Calculations on orthorhombic tin monoselenide (Pnma, No. 62) (+6.75% shear strain between [100] and [001]) with rev-vdW-DF2 yield a directionally averaged hole effective mass (harmonic mean) of 0.253 m_e, an energy relative to the unstrained structure of 5.424 meV per atom and a shear stress component of 0.920 GPa. In experiments on unstrained SnSe (Pnma), the hole mass is 0.35 m_e (photoemission).
With PBEsol, we obtain for Ru₄TaTi₃ (Pmmm, No. 47) a min. optical phonon freq. at Γ (imag. as negative) of 102.6 1/cm, an electron-phonon coupling strength λ of 0.248 and an electron mean free path at 300 K of 19.21 nm.